{"compound": "aluminum phosphide", "space_group": "P42/mnm", "method": "r²SCAN", "computed band gap [eV]": 2.2, "experimental value": "AlP (F-43m): band gap 2.45 eV (300 K, indirect absorption edge)"}
{"compound": "AlBAs2", "space_group": "R3m", "method": "GGA-PBEsol", "wavenumber of the lowest-lying optical phonon at the Brillouin zone centre (negative if imaginary) [cm^-1]": 85.24, "mean phonon thermal conductivity κph at a temperature of 300 K [W/m·K]": 56.20, "300 K lattice thermal conductivity (LTC) transverse to the c axis [W/m·K]": 59.57, "lattice contribution to the c-axis thermal conductivity at 300 K [W/m·K]": 49.44, "average lattice thermal conductivity of the isotopically pure crystal at 300 K [W/m·K]": 56.79}
{"compound": "Ba3HgGa2Al3", "space_group": "P-62m", "method": "r²SCAN", "theoretical density [g cm⁻³]": 5.02, "energy relative to the most stable decomposition products [meV per atom]": 38, "cohesive energy per atom [eV/atom]": 2.98, "DOS(EF) [per eV per atom]": 0.39}
{"compound": "LiVMoCl6", "space_group": "P312", "method": "r2SCAN+U", "maximum local magnetic moment [μB]": 2.40, "volume magnetization μ0M [T]": 0.00}
{"compound": "Tc4Pt5B", "space_group": "R3m", "method": "DFT-LDA", "1/α at 30.4 nm (TDDFT) [nm]": 9.6, "1/α at 58.4 nm (TDDFT) [nm]": 4.1, "reflectivity at 30.4 nm (TDDFT) [%]": 1.92, "reflectivity at 58.4 nm (TDDFT) [%]": 32.1}
{"compound": "cubic CaAuBi", "method": "PET-OMAD-S (machine-learned potential)", "volume per atom [Å³ per atom]": 27, "experimental value": "volume 26.80 Å³/atom (diffraction)"}
{"compound": "Co2B2O5", "space_group": "P-1", "method": "HSE", "computed band gap [eV]": 4.5}
{"compound": "La3Si2I2", "space_group": "Immm", "method": "r2SCAN+rVV10", "E_form [eV/atom]": -1.2}
{"compound": "KPtAs", "space_group": "P-6m2", "method": "r²SCAN", "compression modulus [GPa]": 54}
{"compound": "Ge, doped with 10^20.45 cm⁻³ Ga, grown at 600 °C with 10^−4 bar of hydrogen, annealed at 600 °C", "method": "VASP (PBEsol with hybrid band edges)", "log₁₀(p/cm⁻³)": 20.45, "acceptor level measured from the valence-band edge [eV]": 0.00817}
{"compound": "RuRh2H8", "space_group": "P4/mmm", "method": "linear response in r2SCAN", "electron-phonon coupling constant λ": 0.11}
{"compound": "LaTiSbO6", "space_group": "P312", "method": "r²SCAN", "E_form [eV/atom]": -2.8}
{"compound": "ZnSb2O6", "space_group": "P-31m", "method": "r2SCAN+rVV10", "E_form [eV/atom]": -1.6}
{"compound": "RuFe2Pt", "space_group": "P4/mmm", "system": "-1.6% uniaxial strain parallel to [110]", "method": "GGA-PBEsol", "volume per atom [Å³ per atom]": 13}
{"compound": "BaBe2(BO3)2", "space_group": "C2/m", "method": "AFQMC on cohesion (against r2SCAN)", "AFQMC correction to E_coh [eV/atom]": -0.10}
{"compound": "InGa2AlAs4", "space_group": "Cm", "method": "HSE06@PBE", "computed band gap [eV]": 1.2}
{"compound": "BaCuSn2", "space_group": "Cmcm", "method": "GGA-PBEsol", "ratio of the largest to the smallest principal resistivity": 3.15, "intrinsic (phonon-limited) resistivity along the easy transport direction at 300 K [μΩ cm]": 23.44, "square-wire resistivity ρ (w = 8 nm, T = 300 K) [μΩ cm]": 43.0, "τ_Drude(300 K) [fs]": 8.6, "Drude plasma frequency ωp from PBEsol [eV]": 4.10, "resistivity due to phonon scattering at 77 K, calculated with Ziman's formula [μΩ cm]": 7.31}
{"compound": "CrB-type vanadium monoboride", "method": "r²SCAN", "theoretical density [g cm⁻³]": 5.72, "cohesive energy per atom [eV/atom]": 6.35, "DOS(EF) [per eV per atom]": 0.28, "experimental value": "density 5.44 g/cm³ (CrB type, pycnometry)"}
{"compound": "LiBeBN2", "space_group": "Pc", "method": "r²SCAN", "E_form [eV/atom]": -1.1}
{"compound": "pyrite-type ruthenium disulfide", "method": "HSE", "computed band gap [eV]": 1.5, "experimental value": "band gap 1.4 eV"}
{"compound": "CaGaO(BO3)", "space_group": "Ccc2", "method": "r²SCAN", "theoretical density [g cm⁻³]": 3.26, "energy relative to the most stable decomposition products [meV per atom]": 10, "cohesive energy per atom [eV/atom]": 5.92}
{"compound": "BaAg2Cu2S3", "space_group": "Cmcm", "method": "a learned potential, quasi-harmonic to first order, on a structure that the potential relaxed and DFT didn't", "direction-averaged linear CTE at 300 K (MLIP) [ppm/°C]": 19.8, "Grüneisen parameter γ at 300 K (MLIP)": 1.72, "αV KT (300 K, ML potential) [MPa/K]": 3.43, "lattice thermal expansion coefficient (1/a)(da/dT) at 300 K with an ML potential [ppm/°C]": 11.7, "linear thermal expansion coefficient along the b axis at 300 K from a machine-learned potential [ppm/°C]": 26.6, "MLIP-predicted c-axis CTE at 300 K [ppm/°C]": 20.9}
{"compound": "MnCoP", "space_group": "P-62m", "method": "PBE with spin-orbit coupling in second variation", "PBE orbital magnetic moment of the most magnetic atom [μB]": 0.010}
{"compound": "SrGeTeO6", "space_group": "P312", "method": "HSE", "computed smallest direct gap [eV]": 5.32}
{"compound": "CeZrO2S2", "space_group": "R3m", "system": "2D sheet, 1-layer slab", "method": "PBE+D3(BJ)", "cleavage energy Ecl [J/m²]": 0.4}
{"compound": "AlB2-type zirconium diboride", "method": "GGA-PBEsol", "C33 [GPa]": 455.8, "C44 [GPa]": 265.2, "Hill-averaged Poisson ratio": 0.134, "longitudinal sound speed in the polycrystalline material [km/s]": 9.635, "transverse sound velocity vt of the polycrystalline aggregate [km/s]": 6.265, "elastic Debye temperature θD [K]": 946.6, "experimental value": "C33 436.1 GPa (single crystal, 300 K), C44 248 GPa (hexagonal), Poisson's ratio 0.11 (polycrystal), Debye temperature 585 K"}
{"compound": "LiMg7", "space_group": "P-6m2", "method": "GGA-PBEsol", "electronic DOS in a window of about ±0.4 eV centered on the Fermi energy [states/eV per atom]": 0.375, "highest Γ-point phonon frequency of the simulation cell [cm^-1]": 290.3}
{"compound": "NaCdAsTe3", "space_group": "R3m", "method": "r²SCAN", "E_form [eV/atom]": -0.4}
{"compound": "Ca2BeSi2O7", "space_group": "P-421m", "method": "r²SCAN", "volume per atom [Å³ per atom]": 11, "experimental value": "volume 11.50 Å³/atom (diffraction)"}
{"compound": "Ti3Pd5", "space_group": "P4/mmm", "method": "r²SCAN", "E_form [eV/atom]": -0.6}
{"compound": "SrPo6Te2", "space_group": "P21", "method": "r²SCAN", "theoretical density [g cm⁻³]": 7.65, "energy relative to the most stable decomposition products [meV per atom]": 44, "cohesive energy per atom [eV/atom]": 2.58}
{"compound": "EuMg2Bi2", "space_group": "P-3m1", "system": "ε_biax = +2.4% in the (0001) plane, all other strains zero", "method": "GGA-PBEsol", "average nearest-neighbor distance [angstrom]": 3.053, "distance from bismuth to the closest atom in its first coordination shell [angstrom]": 2.973, "maximum distance from Bi to its first-shell neighbors [angstrom]": 3.373}